Simulation summary

| compound | space group | system | functional | remark | result | measured |
|---|---|---|---|---|---|---|
| M-TbTaO4 | - | Ta-on-Tb antisite defect | r2SCAN with HSE06 band edges | further charges may be stable; 4f levels left out | transition level above valence band (+2/+1) 3.95 eV; transition level below conduction band (+2/+1) 1.76 eV; transition level above valence band (+1/0) 4.85 eV; transition level below conduction band (+1/0) 0.85 eV; transition level above valence band (0/-1) 5.18 eV | - |
| Cd2Si2AsP3 | C2 | - | r²SCAN | - | refractive indices for light polarised (at θ = 72° from z and φ = 0° from x) 3.135; refractive indices for light polarised (along b) 3.175; refractive indices for light polarised (at θ = 18° from z and φ = 180° from x) 3.183 | - |
| ZnAl0.75Ga1.25O4 | Fd-3m | random alloy | r²SCAN | - | energy of formation -2.34 eV/atom | - |
| Pm-3m SrTiO3(110) on P21/c Ca3WO6(010) | - | - | r2SCAN+rVV10 | - | work of separation 2.56 J/m²; shortest distance across 1.85 Å; interface dipole 0.27 eV | - |
| C5H9NO2PbS | P2_1, monoclinic | - | r2SCAN+rVV10 | - | field gradient Vzz (S) 17.4 ×10²¹ V/m²; field gradient's asymmetry (S) 0.20; quadrupole coupling size (S) 29.2 MHz; highest NQR line (S) 14.7 MHz | - |
| YNi3AuB | P6/mmm, hexagonal | - | r²SCAN | - | highest phonon frequency 638 cm-1; mean phonon frequency 228 cm-1; Debye temperature of the mean phonon frequency 438 K; widest phonon gap 190 cm-1; zero point energy 42.5 meV/atom; isochoric specific heat at 298 K 0.279 J/(g K) | - |
| HfVRh4Zn2 | P4/mmm, tetragonal | - | r²SCAN | - | absorption of a small sphere in water (400 to 700 nm) 9.3 μm²/μm³; absorption of a small sphere in water (700 to 1350 nm) 4.2 μm²/μm³ | - |
| Mg3TeSe2 | Cmcm, orthorhombic | carriers: holes | HSE06 with spin-orbit coupling where it matters, averaged at 300 K, over all directions | - | mean hole mass in HSE06 0.99 mₑ | - |
| Pd8AuIn2 | C2/m, monoclinic | - | r²SCAN | - | states at Fermi level with spin-orbit coupling 0.41 per eV per atom | - |
| MgSnN2 | Cm | on the lattice of MgGeN2 | r²SCAN | - | calculated band gap 1.48 eV | unstrained MgSnN2 (alloy, Fm-3m): band gap = 2.3 eV |
| Ca2Pt3GeSi4 | P-4m2 | - | r²SCAN | - | electrons per atom (filled shells, Pt 5d) 9.0; band centre from the Fermi level (filled shells, Pt 5d) -4.39 eV; electrons per atom (filled shells, Ge 4s) 1.5; band centre from the Fermi level (filled shells, Ge 4s) -8.77 eV; electrons per atom (filled shells, Ge 4p) 2.9; band centre from the Fermi level (filled shells, Ge 4p) -4.68 eV | - |
| In5Sn4Bi | P4/mmm, tetragonal | - | r²SCAN | - | electrons per atom (filled shells, Sn 5p) 2.3; band centre from the Fermi level (filled shells, Sn 5p) -3.05 eV; electrons per atom (filled shells, Bi 6s) 1.8; band centre from the Fermi level (filled shells, Bi 6s) -10.76 eV; electrons per atom (filled shells, Bi 6p) 3.0; band centre from the Fermi level (filled shells, Bi 6p) -2.81 eV | - |
| HfZr4Co5 | P4/mmm, tetragonal | - | r²SCAN | - | reflectance (450 nm) 50 %; reflectance (550 nm) 45 %; reflectance (633 nm) 44 %; reflectance (650 nm) 44 % | - |
| TaCu2 | Immm, orthorhombic | - | WC | - | mean Fermi velocity 5.127 10⁵ m/s | - |
| cuspidine-type Gd4Ga2O9 | - | - | r²SCAN | - | density 6.98 g/cm³; energy above competing phases 27 meV/atom; cohesive energy 6.35 eV/atom | - |
| Sr4Pd3Hg | Pmm2, orthorhombic | - | the Boltzmann equation for a metal (on r2SCAN's electron-phonon coupling, with PBEsol's spin-orbit correction) | - | mean free path of electrons at 300 K in r2SCAN, with any correction for spin-orbit coupling 12.6 nm; phonon-limited resistivity at 300 K in r2SCAN, with any correction for spin-orbit coupling 27.10 μΩ cm; resistivity at 300 K of a square wire 8 nm wide in r2SCAN, with any correction for spin-orbit coupling 36.5 μΩ cm; Drude lifetime of the electrons at 300 K in r2SCAN, with any correction for spin-orbit coupling 20.4 fs; ratio of the highest to the lowest resistivity by direction 2.01; phonon-limited resistivity at 300 K along the best direction 19.64 μΩ cm | - |
| HfV2F8 | C2/m, monoclinic | - | HSE | - | calculated least direct gap 3.84 eV; calculated band gap with spin-orbit coupling 3.66 eV | - |
| (110)-oriented Ta3NbC4 surface | Cmmm, orthorhombic | top layer a half layer of TaNb, then 2 C | r²SCAN | - | tensile surface stress averaged over directions 0.5 N/m | - |
| Mo2C | Pbcn | - | r2SCAN+rVV10 | - | volume 12.3 Å³/atom | - |
| (101)-oriented MgTa4Rh5 surface | P4/mmm, tetragonal | 11.4 Å film | HSE | doubtful: it includes the strain energy of another functional's geometry | surface energy 2.41 J/m2 | - |
| V3S2 | I4/mmm, tetragonal | - | rVV10 | - | density 4.733 g/cm³; mean distance to the nearest neighbour 2.439 Å; lattice constant a 3.118 Å; lattice constant c 15.66 Å; mean distance from the S site to its 5 nearest neighbours 2.439 Å | - |
| Ag3SnTe3 | R-3, rhombohedral | - | r2SCAN+rVV10 | - | interband ε2 (0.5 eV) 35; interband ε2 (0.75 eV) 20; interband ε2 (1 eV) 11; interband ε2 (1.25 eV) 9.0; interband ε2 (1.5 eV) 7.3; interband ε2 (2 eV) 15 | - |
| Ca2Ti2SnO8 | C2/m, monoclinic | conduction electrons | HSE06+SOC | - | Seebeck coefficient at 900 K (doping 1e+18 per cm³) -787 μV/K; Seebeck coefficient at 900 K (doping 1e+19 per cm³) -589 μV/K; Seebeck coefficient at 900 K (doping 1e+20 per cm³) -390 μV/K; Seebeck coefficient at 900 K (doping 1e+21 per cm³) -192 μV/K | - |
| Na3K3Zn2NiO6 | P31m, trigonal | - | HSE | - | largest spin moment on one atom 1.874 μB | - |
| Ti5CuSb2 | I4/mcm, tetragonal | - | r²SCAN | - | net moment 0.00 μB/atom | - |
| ZnIn2SnN4 | I-4, tetragonal | - | GGA-PBEsol | without LO-TO splitting | top optical phonon 606 cm-1 | - |
| Cd5Te4Se | I-4, tetragonal | - | G0W0@r2SCAN (with r2SCAN's spin-orbit coupling added) | - | calculated least direct gap by G0W0 with spin-orbit coupling 1.49 eV; calculated excess of the least direct gap over the band gap by G0W0 with spin-orbit coupling 0.00 eV | - |
| FeNi5 | C2/m, monoclinic | - | r²SCAN | - | nearest neighbours (Ni–Ni) 2.46 Å; nearest neighbours (Fe–Ni) 2.47 Å | - |
| SrPd4Ge | C2/m, monoclinic | - | r²SCAN | - | absorption of a small sphere in water (400 to 700 nm) 22 μm²/μm³; absorption of a small sphere in water (700 to 1350 nm) 5.9 μm²/μm³ | - |
| TlMnVS3 | Cmcm, orthorhombic | - | r²SCAN | - | sizes of spin moments (with spin-orbit coupling, Mn) 3.65 μB; sizes of spin moments (with spin-orbit coupling, V) 1.75 μB | - |
| Cs6Ge2O7 | P2_1/c, monoclinic | - | r²SCAN | with most of the surface rearranged | elongation of the equilibrium shape 1.06; flatness of the equilibrium shape 1.73; share of the equilibrium shape on its main form of face 33 %; mean surface energy of the equilibrium shape 0.28 J/m²; formation energy of a 5 nm particle -1.771 eV per atom | - |
| Zr8O2N3 | C2/m, monoclinic | - | r²SCAN | - | plasma frequency 2.70 eV; rms Fermi velocity 2.96 ×10⁵ m/s; resistivity times mean free path 21.0 ×10⁻¹⁶ Ω m²; lowest plasma frequency 2.28 eV; highest plasma frequency 3.15 eV; resistivity times mean free path along best axis 15.9 ×10⁻¹⁶ Ω m² | - |